Simulation summary

With r2SCAN meta-GGA, we obtain for the praseodymium samarium nitride Pr2SmN3 (P-3m1) a m*_DOS (electrons) of 0.36 m₀, a CB effective density of states at 300 K of 5.5e+18 cm⁻³, an energy separation between the two lowest conduction bands of 3.13 eV, a valence-band hole effective mass of 0.45 m₀, a hole density-of-states effective mass of 1.2 m₀ and an effective valence band density of states (300 K) of 3.1e+19 cm⁻³. With r2SCAN+rVV10 shifted to the HSE06 gap, we obtain for Sb4SiTe7 (P-3m1) a calculated E_onset − Eg of 0.07 eV, a direct-transition absorption onset at α = 10 × 10⁴ cm⁻¹ of 0.96 eV, an α_direct at λ = 589 nm of 110 per μm and a photovoltaic efficiency limit of a 0.5 μm film from direct optical transitions of 12.2 %. Calculations on the (100) surface of antiperovskite Ca3BiN (Pm-3m) (ending in half a plane of Ca2N over CaBi, from the bulk band edges) with HSE06 hybrid DFT yield an E_vac − E_CBM of 1.30 eV. With r2SCAN+rVV10, we obtain for the (11-20) surface of CdZnTe2 (R3m) (ending in CdZnTe2 over CdZnTe2, from the bulk band edges) an E_vac − E_CBM of 4.09 eV. With r2SCAN+rVV10, we obtain for the cobalt palladium selenide CoPd5Se12 (C2/m) an E_form of -0.31 eV atom⁻¹. Calculations on Si on P's site in In4AsP3 (P-43m) with HSE06 hybrid DFT yield a (0/-1) charge transition level above the VBM of 0.12 eV and a (0/-1) charge transition level below the CBM of 1.02 eV. With HSE06+SOC, we obtain for Cd2TeSe (P-4m2) an undoped electrical conductivity over relaxation time along the a axis at 600 K of 5.7e-05 ×10¹⁸ per Ω m s, an undoped electrical conductivity over relaxation time along the a axis at 900 K of 0.0041 ×10¹⁸ per Ω m s, an undoped electrical conductivity over relaxation time along the c axis at 600 K of 5.6e-05 ×10¹⁸ per Ω m s and an undoped electrical conductivity over relaxation time along the c axis at 900 K of 0.0041 ×10¹⁸ per Ω m s. Calculations on a LaS (100)/HfGeO4 (001) junction with r2SCAN+rVV10 yield a shortest nearest-neighbour distance across the interface of 2.19 angstrom and an interface dipole barrier of -1.90 eV. Calculations on AlNaOS (Pmc21) with r2SCAN meta-GGA yield an electron mass parallel to the a-axis of 0.34 m₀, an effective electron mass in the b direction of 0.37 m₀ and a c-axis electron effective mass of 0.39 m₀. With HSE06 hybrid DFT, we obtain for a vacant Si site (Vac_{Si}) in Ag2MgS4Si (I-4) (remark: further charges may be stable) a (-2/-3) charge transition level above the VBM of 2.22 eV, a (-2/-3) charge transition level below the CBM of 0.71 eV, a (-3/-4) charge transition level above the VBM of 2.46 eV and a (-3/-4) charge transition level below the CBM of 0.47 eV. Calculations on GeNSc3 (Pm-3m) with N12 yield a V/N of 15.8 A^3/atom. With r2SCAN meta-GGA, we obtain for CaAgAu3 (Cmcm) a maximum ρλ over the transport axes of 21.5 ×10⁻¹⁶ Ω m². With r2SCAN meta-GGA, we obtain for the lanthanum ruthenium platinum germanide La2Ru3PtGe4 (P-4m2) a N_5d(EF) of La in states/(eV·La atom) of 0.67, a N_4f(EF) of La in states/(eV·La atom) of 0.087, a N_4d(EF) of Ru in states/(eV·Ru atom) of 0.54, a N_5d(EF) of Pt in states/(eV·Pt atom) of 0.17, a N_4s(EF) of Ge in states/(eV·Ge atom) of 0.030 and a N_4p(EF) of Ge in states/(eV·Ge atom) of 0.20. With r2SCAN with HSE06 band edges, we obtain for a Zn-on-Mg antisite (Zn_{Mg}) in magnesium zinc selenide MgZn3Se4 (I-42m) (in the growth that favours it most) a formation energy at the VBM for charge state +2 of 0.78 eV and a formation energy at the VBM for charge state 0 of -0.03 eV. Calculations on RbInI3 (P-1) with r2SCAN+rVV10 yield a m*_DOS (electrons) of 2.0 m₀, a CB effective density of states at 300 K of 7.2e+19 cm⁻³, an energy separation between the two lowest conduction bands of 1.24 eV, a valence-band hole effective mass of 1.7 m₀, a hole density-of-states effective mass of 3.6 m₀ and an effective valence band density of states (300 K) of 1.7e+20 cm⁻³. Calculations on intermetallic YScCuIn (F-43m) with r2SCAN meta-GGA yield a number of 5s electrons per indium atom in filled states of 1.2, an indium 5s band centre (filled states only, Fermi level at zero) of -6.05 eV, a number of 5p electrons per indium atom in filled states of 2.8 and an indium 5p band centre (filled states only, Fermi level at zero) of -2.04 eV. With SevenNet-0 (machine-learned potential), we obtain for InN (F-43m) a V/N of 16.2 A^3/atom. Experimentally, InN (P63mc) has a volume of 15.39 Å³/atom (diffraction). Calculations on intermetallic SrCuAu4Al2 (R-3m) with r2SCAN meta-GGA yield a calculated band gap of 0.00 eV. Calculations on intermetallic VCuAu (P4/nmm) with r2SCAN+SOC yield a m_orb(V) for M ∥ [110] of -0.016 μ_B. With r2SCAN meta-GGA, we obtain for intermetallic LaRh2Zn4 (P42/mnm) a N(EF) of 0.35 per eV per atom. Calculations on the magnesium chromium oxide Mg3Cr3O8 (R-3m) with r2SCAN+U yield a local magnetic moment on Cr of 2.25 μ_B. With r2SCAN+rVV10 with HSE06 band edges, we obtain for a monoclinic ZrO2 (11-1)/AgInTe2 (001) stack a valence-band edge of ZrO2 above that of AgInTe2 of -3.03 eV and a conduction-band edge of ZrO2 above that of AgInTe2 of 1.38 eV. With DFT-LDA, we obtain for intermetallic Ti3In (I4/mmm) a lowest optical phonon frequency at Γ (imaginary shown as negative) of 133.9 1/cm. With r2SCAN meta-GGA, we obtain for an oxygen–hafnium divacancy (Vac_{O}–Vac_{Hf}) in m-HfO2 (remark: the host may rearrange around v_Hf–v_O(+1); the host may rearrange around v_Hf–v_O(0)) a (+1/0) charge transition level above the VBM of 0.62 eV.